{"formula": "AlB2-type magnesium diboride (MgB2)", "xc": "r2SCAN, quasi-harmonic to first order, at constant pressure, with the electrons' part, if any", "CP (r²SCAN, T = 300 K) [J/(mol K)]": 49.5, "experimental value": "heat capacity 48.09 J/(mol K) (298.81 K, corrected for impurities)"}
{"formula": "Rh3TlInSe2", "sg": "R-3m", "case": "temperature: 300", "xc": "PET-OMAD, anharmonic (SCPH), at 300 K (on a structure that the potential relaxed and DFT didn't)", "volume at 300 K from SCPH with a machine-learned potential [Å^3/atom]": 18.89, "lattice vibrational entropy at T = 300 K (SCPH, ML force field) [J/(mol K)]": 271.6}
{"formula": "YTe", "sg": "P-6m2", "xc": "PET-OMAD-S (machine-learned potential)", "298.15 K entropy [J/(mol K)]": 79.66}
{"formula": "SrLaO2I", "sg": "Cmcm", "case": "temperature: 300", "xc": "PET-MAD, anharmonic (SCPH), at 300 K, on a structure that the potential relaxed and DFT didn't", "volume at 300 K from SCPH with a machine-learned potential [Å^3/atom]": 24.87, "lattice vibrational entropy at T = 300 K (SCPH, ML force field) [J/(mol K)]": 167.0}
{"formula": "PrTeBr", "sg": "P4/nmm", "xc": "PET-OMat, quasi-harmonic to first order, at constant pressure (on a structure that the potential relaxed and DFT didn't)", "Cp at 300 K (MLIP) [J/(mol K)]": 75.6}
{"formula": "gamma-molybdenum monocarbide (MoC)", "sg": "P-6m2", "case": "under an applied pressure of 2.5 GPa", "xc": "PET-OMAD-S (machine-learned potential)", "298.15 K entropy [J/(mol K)]": 27.80, "experimental value": "MoC (phase not stated) at ambient pressure: standard entropy 8.2 cal/(mol K) (298 K)"}
{"formula": "MgCdTe2", "sg": "P3m1", "xc": "DFT (PBEsol)", "298.15 K entropy [J/(mol K)]": 173.84}
{"formula": "Co2ZrSi2", "sg": "I4/mmm", "xc": "PET-OMAD-S (machine-learned potential)", "wavenumber of the lowest-lying optical phonon at the Brillouin zone centre (negative if imaginary) [cm-1]": 171.1, "average linear thermal expansion coefficient at 300 K [10⁻⁶/K]": 8.154, "Grüneisen parameter at 300 K": 1.660, "heat capacity Cp at 300 K [J/(mol K)]": 107.35, "298.15 K entropy [J/(mol K)]": 113.70}
{"formula": "KLiCdO2", "sg": "Pnma", "xc": "a learned potential, harmonic, at constant volume, on a structure that the potential relaxed and DFT didn't", "harmonic heat capacity at 298 K by a learned potential [J/(mol K)]": 106.0}
{"formula": "Cs2Ra2SnTe", "sg": "P2_1/m", "case": "temperature: 600", "xc": "self-consistent phonons (a learned potential corrected by r2SCAN, on DFT's structure as the potential relaxed it when warm)", "S_vib (600 K, SCPH, r2SCAN-corrected MLIP) [J/(mol K)]": 462.6, "lowest temperature of dynamical stability from SCPH with an r2SCAN-corrected MLIP [K]": 0.0, "anharmonicity measure σ^A at 600 K without zero-point motion (SCPH, r2SCAN-corrected potential)": 0.42}
{"formula": "pyrite-type ruthenium ditelluride (RuTe2)", "xc": "DFT (PBEsol)", "wavenumber of the lowest-lying optical phonon at the Brillouin zone centre (negative if imaginary) [cm-1]": 100.9, "average linear thermal expansion coefficient at 300 K [10⁻⁶/K]": 6.995, "Grüneisen parameter at 300 K": 1.522, "heat capacity Cp at 300 K [J/(mol K)]": 71.25, "298.15 K entropy [J/(mol K)]": 96.54, "experimental value": "heat capacity 72.42 J/(mol K) (powder, 298.15 K, adiabatic calorimetry), standard entropy 94.95 J/(mol K) (powder, 298.15 K, adiabatic calorimetry)"}
{"formula": "RbMg4PbBi2", "sg": "P4/mmm", "case": "element: Rb", "xc": "PET-MAD, harmonic (on a structure that the potential relaxed and DFT didn't)", "MLIP ratio of the top to the bottom of the first phonon gap (1 if gapless)": 1.45, "zero-point vibrational energy (ZPVE) from a machine-learning interatomic potential [meV per atom]": 24.1, "vibrational entropy at 298 K from a machine-learning potential [J/(mol K)]": 336.0, "harmonic heat capacity at 298 K by a learned potential [J/(mol K)]": 191.2, "centroid of the Rb partial VDOS from a machine-learned force field (MLFF) [cm-1]": 59, "rms displacement of Rb along one axis at 298 K from a machine-learned potential [angstrom]": 0.170}